Crystal; Symmetry; Functional; Result; experiment
Ba3Fe2O6; I4/mmm; rigid-ion Morse (force field); "Hill shear modulus 37.60 GPa; aggregate Young's modulus Y (VRH) 99.76 GPa; elastic stiffness coefficient c11 138.3 GPa; elastic stiffness coefficient c12 116.7 GPa; elastic stiffness coefficient c13 50.57 GPa; elastic stiffness coefficient c33 156.4 GPa"; -
MoNb; Pm3̄m, No. 221; PET-OMAD-S (machine-learned potential); "Hill shear modulus 56.79 GPa; aggregate Young's modulus Y (VRH) 155.7 GPa; elastic stiffness coefficient c11 320.1 GPa; elastic stiffness coefficient c12 141.9 GPa; elastic stiffness coefficient c44 41.65 GPa; Voigt-Reuss-Hill Poisson ratio ν_VRH 0.371"; -
half-Heusler SnPdHf; F4̄3m, No. 216; DFT (PBEsol); "Hill shear modulus 64.06 GPa; aggregate Young's modulus Y (VRH) 166.5 GPa; elastic stiffness coefficient c11 208.1 GPa; elastic stiffness coefficient c12 103.6 GPa; elastic stiffness coefficient c44 73.42 GPa"; -
wurtzite ZnSe; -; DFT (PBEsol); "Hill shear modulus 27.96 GPa; aggregate Young's modulus Y (VRH) 73.40 GPa; elastic stiffness coefficient c11 104.9 GPa; elastic stiffness coefficient c12 50.29 GPa; elastic stiffness coefficient c13 38.29 GPa"; "ZnSe (F-43m): shear modulus 29.1 GPa; ZnSe (cubic, F-43m): Young's modulus 67.2 GPa"
TaVN2; Imm2; SevenNet-0 (machine-learned potential); "Hill shear modulus 106.8 GPa; aggregate Young's modulus Y (VRH) 289.0 GPa; Voigt-Reuss-Hill Poisson ratio ν_VRH 0.354; v_L (polycrystal) 6.661 km/s; S-wave velocity of the polycrystalline material 3.170 km/s; Debye temperature Θ_D from the average sound velocity 490.2 K"; -
KCaF3; Pm-3m; DFT (PBEsol); "Hill shear modulus 26.78 GPa; aggregate Young's modulus Y (VRH) 68.80 GPa; elastic stiffness coefficient c11 121.2 GPa; elastic stiffness coefficient c12 19.24 GPa; elastic stiffness coefficient c44 16.87 GPa; maximum phonon frequency at Γ (simulation cell) 490.1 cm⁻¹"; -
CsAu; Pm-3m; r2SCAN meta-GGA; "Hill shear modulus 8.12 GPa; aggregate Young's modulus Y (VRH) 20.41 GPa; elastic stiffness coefficient c11 22.35 GPa; elastic stiffness coefficient c12 9.72 GPa; elastic stiffness coefficient c44 9.61 GPa"; -
ordered Zn₀.₇₅Cd₀.₂₅S; P4̄3m, No. 215; PET-OMAD-S (machine-learned potential); "Hill shear modulus 28.56 GPa; aggregate Young's modulus Y (VRH) 75.59 GPa; maximum phonon frequency at Γ (simulation cell) 318.2 cm⁻¹; enthalpy of mixing ΔH_mix from the F4̄3m end members ZnS and CdS 14.13 meV atom⁻¹; Voigt-Reuss-Hill Poisson ratio ν_VRH 0.323; v_L (polycrystal) 4.975 km/s"; -
w-BN; P63mc; DFT (PBEsol); "Hill shear modulus 390.8 GPa; aggregate Young's modulus Y (VRH) 876.5 GPa; elastic stiffness coefficient c11 952.1 GPa; elastic stiffness coefficient c12 139.1 GPa; elastic stiffness coefficient c13 59.16 GPa"; "BN (phase not stated): Young's modulus 83 GPa (ceramic, hot pressed, about 5% porosity); BN (zincblende, F-43m): shear modulus 399 GPa (single crystal, Brillouin scattering)"
AgLaSb₂; P4/nmm, No. 129; DFT (PBEsol); "Hill shear modulus 35.68 GPa; aggregate Young's modulus Y (VRH) 91.61 GPa; elastic stiffness coefficient c11 120.8 GPa; elastic stiffness coefficient c12 57.18 GPa; elastic stiffness coefficient c13 53.36 GPa; elastic stiffness coefficient c33 81.09 GPa"; -
ordered Zr₀.₂₅Ti₀.₇₅NiSn; P4̄3m, No. 215; PET-OMAD-S (machine-learned potential); "Hill shear modulus 69.19 GPa; aggregate Young's modulus Y (VRH) 175.9 GPa; maximum phonon frequency at Γ (simulation cell) 264.8 cm⁻¹; enthalpy of mixing ΔH_mix from the F4̄3m end members TiNiSn and ZrNiSn 12.67 meV atom⁻¹; Voigt-Reuss-Hill Poisson ratio ν_VRH 0.271; v_L (polycrystal) 5.403 km/s"; Zr0.25Ti0.75NiSn (alloy, half-Heusler, F-43m): shear modulus 70.2 GPa (isotropic polycrystal, printed as c44, RUS), Young's modulus 178.2 GPa (polycrystal, hot-pressed, RUS), Poisson's ratio 0.268 (polycrystal, hot-pressed)
fluorite-type LuH2; Fm-3m; PET-OMAD-S (machine-learned potential); "Hill shear modulus 98.32 GPa; aggregate Young's modulus Y (VRH) 226.8 GPa; elastic stiffness coefficient c11 236.2 GPa; elastic stiffness coefficient c12 45.38 GPa; elastic stiffness coefficient c44 100.3 GPa; Voigt-Reuss-Hill Poisson ratio ν_VRH 0.153"; -
YInSc₂N₄; R3̄m, No. 166; PET-OMAD-S (machine-learned potential); "Hill shear modulus 113.7 GPa; aggregate Young's modulus Y (VRH) 280.9 GPa; elastic stiffness coefficient c11 345.4 GPa; elastic stiffness coefficient c12 102.0 GPa; elastic stiffness coefficient c13 87.87 GPa; elastic stiffness coefficient c33 348.0 GPa"; -
Hg2SeTe; P-4m2; DFT (PBEsol); "Hill shear modulus 13.59 GPa; aggregate Young's modulus Y (VRH) 37.12 GPa; elastic stiffness coefficient c11 70.74 GPa; elastic stiffness coefficient c12 27.79 GPa; elastic stiffness coefficient c13 40.79 GPa; elastic stiffness coefficient c33 55.76 GPa"; -
HgPtMg₂; P6₃/mmc, No. 194; PET-OMAD-S (machine-learned potential); "Hill shear modulus 15.41 GPa; aggregate Young's modulus Y (VRH) 43.61 GPa; elastic stiffness coefficient c11 132.8 GPa; elastic stiffness coefficient c12 122.9 GPa; elastic stiffness coefficient c13 32.87 GPa; elastic stiffness coefficient c33 144.1 GPa"; -
Pb₂SnLa; P4/mmm, No. 123; PET-OMAD-S (machine-learned potential); "Hill shear modulus 11.49 GPa; aggregate Young's modulus Y (VRH) 31.93 GPa; maximum phonon frequency at Γ (simulation cell) 116.4 cm⁻¹; enthalpy of mixing ΔH_mix from the Pm3̄m end members LaPb₃ and LaSn₃ -0.601 meV atom⁻¹; Voigt-Reuss-Hill Poisson ratio ν_VRH 0.390; v_L (polycrystal) 2.550 km/s"; -